Computed values

Task: estimate the r2SCAN meta-GGA result for tetragonal Ru4MnSr10O20 (No. 87).
Answer: density 5.72 g/cm^3, decomposition energy (negative if stable) 4 meV per atom and atomisation energy per atom 5.38 eV/atom

Task: estimate the HSE06 hybrid DFT result for orthorhombic TaO5As (No. 62).
Answer: calculated direct gap Eg^dir 4.74 eV

Q: What does r2SCAN meta-GGA give for MgAg3Au4 (I4/mmm)?
A: The absorption cross section per particle volume (C_abs/V) for a small sphere immersed in water, 400 to 700 nm is 30 μm²/μm³ and the absorption cross section per particle volume (C_abs/V) for a small sphere immersed in water, 700 to 1350 nm is 1.5 μm²/μm³.

Task: estimate the r2SCAN meta-GGA result for tetragonal IrRhBiO6 (No. 102).
Answer: calculated VBM–CBM gap 0.0 eV

Task: estimate the r2SCAN meta-GGA result for orthorhombic Pt2YLa (No. 38).
Answer: unit cell dimension a 4.525 angstrom, lattice constant b 3.877 angstrom, c 10.80 angstrom, density 10.83 g/cm^3 and mean NN distance 2.957 angstrom

Task: estimate the PET-OMAD-S (machine-learned potential) result for hexagonal Sn2Ta (No. 180).
Answer: Debye temperature ΘD from the average sound velocity 302.8 K

Q: What does r2SCAN meta-GGA give for BaThN2 (P63/mmc)?
A: The magnitude of e²qQ/h at the Th site is 2987 MHz, the max. NQR freq. (Th) is 896 MHz, the electric field gradient Vzz at N is 1.28 ×10²¹ V/m², the (Vxx − Vyy)/Vzz at the N site is 0.00, the magnitude of e²qQ/h at the N site is 0.631 MHz and the max. NQR freq. (N) is 0.473 MHz.

Q: What does r2SCAN meta-GGA give for tetragonal Fe2NbHf3 (No. 123)?
A: The Bader partial charge averaged over Hf sites is 1.08 e, the Bader partial charge averaged over Nb sites is -0.56 e and the Bader partial charge averaged over Fe sites is -1.33 e.

Q: What does r2SCAN meta-GGA give for hexagonal Al3IrMg3Si2 (No. 189)?
A: The DOS(EF) is 0.43 per eV per atom.

Q: What does r2SCAN meta-GGA give for the La–vacancy complex (La(Ca)–Va(F)) in fluorite CaF2?
A: The (0/1+) donor level above the valence band is 6.65 eV, the (1-/0) acceptor level above the valence band is 7.67 eV and the (2-/1-) double acceptor level above the valence band is 8.23 eV.

Q: What does DFT (PBEsol) give for cubic Te (No. 221) (at 4.5 GPa)?
A: The atomic volume is 29 Å³ per atom.
As measured, Te (P3121) at ambient pressure has a volume of 34.00 Å³/atom (diffraction).

Q: What does DFT (PBEsol) give for cubic WO2 (No. 225) (at 10 GPa)?
A: The wavenumber of the lowest-lying optical phonon at the Brillouin zone centre (negative if imaginary) is -126.5 cm^-1.

Task: estimate the HSE06 with spin–orbit coupling result for electrons in RbBiS2 (R-3m).
Answer: (S²σ/τ)_max at T = 300 K 3.8 ×10¹⁰ W/(m K² s), (S²σ/τ)_max at T = 600 K 10 ×10¹⁰ W/(m K² s) and (S²σ/τ)_max at T = 900 K 16 ×10¹⁰ W/(m K² s)

Task: estimate the HSE06 hybrid DFT result for rhombohedral CuCo3Ca2 (No. 166).
Answer: electronic density of states near the Fermi level (within about 0.2 eV) 0.241 states/eV per atom, near-EF spin polarization 22.36 % and maximum local spin moment 1.904 μ_B

Task: estimate the r2SCAN meta-GGA result for cubic Sn2Fe (No. 225).
Answer: Fe 3d contribution to N(EF) in states per eV per Fe atom 0.84, Sn 5s contribution to N(EF) in states per eV per Sn atom 0.073 and Sn 5p contribution to N(EF) in states per eV per Sn atom 0.19

Q: What does r2SCAN meta-GGA give for cubic VAlSr2O6 (No. 225)?
A: The electric field gradient Vzz at Sr is 0.00 ×10²¹ V/m², the electric field gradient Vzz at Al is 0.00 ×10²¹ V/m², the electric field gradient Vzz at V is 0.00 ×10²¹ V/m², the electric field gradient Vzz at O is 4.39 ×10²¹ V/m², the (Vxx − Vyy)/Vzz at the O site is 0.00 and the magnitude of e²qQ/h at the O site is 2.72 MHz.